First-principles data

With DFT (r2SCAN), we obtain for Mn$_{2}$AlGeTe$_{6}$ (space group R3, rhombohedral) a cell volume per atom of 29.0 Å³/atom.
Calculations on rock-salt zirconium monoarsenide with DFT (PBEsol) yield an Allen–Dynes logarithmic average frequency of 13.2 meV, a λ$_{L}$ (clean limit) of 43 nm, a ξ$_{0}$ (clean limit) of 104 nm, a superconducting gap anisotropy on the Fermi surface of 71 %, a λ × mean-squared phonon energy of 192 meV² and a clean-limit depairing current density of 51 MA/cm².
With r²SCAN+rVV10, we obtain for LuAcSi (space group I4/mmm, tetragonal) a ρ$_{calc}$ of 8.26 g/cc, an energy above the lowest-energy combination of other phases of 22 meV/atom, a cohesive energy of 5.02 eV/atom and a total DOS at the Fermi energy of 0.55 per eV per atom.
Calculations on rock-salt lead(II) sulfide (P = 4.5 GPa) with DFT (r2SCAN) yield a cell volume per atom of 24.9 Å³/atom. Measurements on PbS (Fm-3m) at ambient pressure find a volume of 25.91 Å³/atom (150 K, diffraction).
Calculations on Co3O4 (space group I-4) with r²SCAN+U+rVV10 yield a ρ$_{calc}$ of 4.40 g/cc and an energy above the lowest-energy combination of other phases of 308 meV/atom. Measurements on Co3O4 (spinel, Fd-3m) find a density of 6.07 g/cm³.
With DFT (PBEsol), we obtain for Hf$_{2}$WSiC$_{4}$ (space group P3m1, trigonal) an electronic density of states near the Fermi level (within about 0.2 eV) of 0.457 states/eV per atom.
With DFT (r2SCAN), we obtain for Ca$_{4}$Rh$_{9}$Pb$_{3}$B$_{2}$ (space group P-6m2, hexagonal) a ρ$_{calc}$ of 9.08 g/cc, a cohesive energy of 4.79 eV/atom and a total DOS at the Fermi energy of 0.382 per eV per atom.
Calculations on Li3Ta2S4Cl (space group R-3m) with DFT (r2SCAN) yield a bulk elastic modulus of 79 GPa.
With DFT (r2SCAN), we obtain for InTaSe$_{2}$ (space group P-6m2, hexagonal) a ρ$_{calc}$ of 7.89 g/cc, an energy above the lowest-energy combination of other phases of -13 meV/atom, a cohesive energy of 4.60 eV/atom and a total DOS at the Fermi energy of 0.39 per eV per atom.
With PET-OMAD-S (machine-learned potential), we obtain for rock-salt scandium antimonide (P = 1.5 GPa) a v$_{L}$ (polycrystal) of 4.698 km s⁻¹, a transverse sound velocity v$_{t}$ of the polycrystalline aggregate of 2.566 km s⁻¹ and a θ$_{D}$^el of 295.7 K.
Calculations on PdTl (space group P6$_{3}$/mmc, hexagonal) with DFT (r2SCAN) yield a width of the hyperbolic energy window of 0.00 eV, a CIELAB chroma C*$_{ab}$ of 8, a L* colour parameter of 84, an a* of 2, a b* of 8 and a lowest principal plasma energy of 5.00 eV.
Calculations on Sr2PI (space group R-3m) with DFT (r2SCAN) yield a cell volume per atom of 34.8 Å³/atom.